At the r2SCAN+U level, Ag$_{2}$Bi$_{2}$Li$_{2}$NiO$_{8}$ in P2/m, #10 shows a maximum on-site magnetic moment of 1.69 μB, a μ_0M_s of 0.00 T and a lowest energy among non-FM spin configurations, referenced to FM of -1 meV per magnetic atom.
According to r2SCAN, copper iron sulfide in P1, #1 has a ρ of 4.21 g cm⁻³ and a cohesive energy per atom of 4.12 eV per atom. When CuFeS2 (chalcopyrite, I-42d) is measured, the density is 4.088 g/cm³ (at STP).
At the r2SCAN level, LiCoNbSe$_{4}$ (lithium cobalt niobium selenide) in P3m1, #156 shows a ρ of 5.87 g cm⁻³, an energy above the lowest-energy combination of other phases of 52 meV per atom, a cohesive energy per atom of 4.08 eV per atom and an electronic density of states at the Fermi level N(E$_{F}$) of 0.47 per eV per atom.
At the r2SCAN, of the electrons alone level, Ag$_{3}$B$_{2}$O$_{12}$Ta$_{3}$ in P-62m, #189 shows a refractive index n of 2.140 and a birefringence δ of 0.078.
At the LDA level, AlBP$_{2}$ in P-4m2, #115 (-2.25% biaxial strain parallel to (110), zero out-of-plane strain) (remark: without LO-TO splitting) shows an ω$_{max}$(Γ) of 707 cm^-1.
According to r2SCAN, intermetallic NaAg$_{3}$In$_{2}$ in P6mm, #183 has a calculated band gap of 0.00 eV.
According to r2SCAN, sodium perchlorate in I-42m, #121 has a total magnetic moment per atom of 0.00 μB/atom.
According to r2SCAN+U, Ba$_{4}$CoRe$_{2}$O$_{12}$ (barium cobalt rhenium oxide) in R-3m, #166 (remark: the magnetic order is undecided) has a maximum on-site magnetic moment of 2.65 μB, a μ_0M_s of 0.13 T and a lowest energy among non-FM spin configurations, referenced to FM of 0.0 meV per magnetic atom. In the lab, it shows a saturation moment per atom of 0.08421 μB (powder, 1.8 K, SQUID saturation magnetization).
According to r2SCAN, Hf$_{2}$Ge (hafnium germanide) in I4/mcm, #140 (biaxially strained by -1.2% in the (001) plane) (remark: doubtful: the k-mesh, or the interpolation on it, may be too coarse) has a near-Fermi-level density of states (DOS, window half-width ≈ 0.2 eV) of 0.356 states/eV per atom.
According to r2SCAN+rVV10, Ba4CdZnP4 in P21 has a ρ of 4.81 g cm⁻³, an energy above the lowest-energy combination of other phases of 25 meV per atom and a cohesive energy per atom of 3.69 eV per atom.
At the r2SCAN level, Cs$_{4}$Ba$_{3}$Mg$_{10}$P$_{10}$ (cesium barium magnesium phosphide) in I4/mmm, #139 shows a ρ of 3.49 g cm⁻³, an energy above the lowest-energy combination of other phases of 29 meV per atom and a cohesive energy per atom of 3.17 eV per atom.
According to r2SCAN linear response, yavapaiite-type BaMoO$_{8}$P$_{2}$ has a Weiss constant θ from linear-response J$_{ij}$ of -11 K. As measured, BaMoO8P2 (C2/m) has a Curie-Weiss temperature of -111 K (give or take 11, from the magnetic susceptibility, on a polycrystal).